{"compound": "C17H15BrF3NO3", "space_group": "P2_1", "method": "r2SCAN+rVV10", "volume per atom [Å³ per atom]": 10.4}
{"compound": "SnGe", "space_group": "P-6m2", "method": "PBEsol", "volume per atom [Å³ per atom]": 28.5}
{"compound": "C5H7CdCl2N3O3", "space_group": "P-1", "method": "r2SCAN+rVV10", "volume per atom [Å³ per atom]": 11.2, "expt.": "volume 11.65 Å³/atom (150 K, diffraction)"}
{"compound": "Ti5Zn", "space_group": "P-62m", "method": "r²SCAN", "volume per atom [Å³ per atom]": 16.6}